First-principles data

At the r2SCAN+rVV10 level, C2HK5N4 (P4/ncc) (remark: without LO-TO splitting) shows a top zone-centre optical mode of 2074 1/cm.
At the r2SCAN+rVV10 level, SnBiO2Br (I4mm) (remark: without LO-TO splitting) shows a top zone-centre optical mode of 436 1/cm.
According to PBEsol, Ta3NbCr2 (P4/mmm) (remark: without LO-TO splitting) has a top zone-centre optical mode of 268 1/cm.
According to MACE-MPA-0 (machine-learned potential), VW3N5 (Cm) (remark: doubtful: it relaxed to a cell whose proportions differ from the given one's by over 8%; without LO-TO splitting) has a top zone-centre optical mode of 526 1/cm.
At the MACE-MPA-0 (machine-learned potential) level, TaPt2Ni (I4/mmm) (remark: without LO-TO splitting) shows a top zone-centre optical mode of 209 1/cm.
At the HSE06 level, BVO4 (I-4) (remark: without LO-TO splitting) shows a top zone-centre optical mode of 1125 1/cm.
At the PET-OMat-S (machine-learned potential) level, Hf2Mn3Ga (R-3m) (+1% biaxial (0001) strain at constant perpendicular cell length) (remark: without LO-TO splitting) shows a top zone-centre optical mode of 326 1/cm.
At the PBEsol level, LuSF (P4/nmm) (remark: without LO-TO splitting) shows a top zone-centre optical mode of 368 1/cm.
At the PET-OMat-S (machine-learned potential) level, Mo2RhNi (P4/mmm) (remark: without LO-TO splitting) shows a top zone-centre optical mode of 213 1/cm.
At the PBEsol level, B31 NiSi (biaxial ε_∥ = +2%, (100) plane) (remark: without LO-TO splitting) shows a top zone-centre optical mode of 397 1/cm. Measurements on NiSi (Pnma) find a highest zone-centre phonon of 398 cm⁻¹ (film, Raman scattering at room temperature).
At the HSE06 level, BaSrLaRuO6 (R3) (uniaxial strain ∥ [11-20]: +3%) (remark: not the ground state; without LO-TO splitting) shows a top zone-centre optical mode of 740 1/cm.
According to HSE06, CsRbThGeS4 (P2/m) (remark: without LO-TO splitting) has a top zone-centre optical mode of 303 1/cm.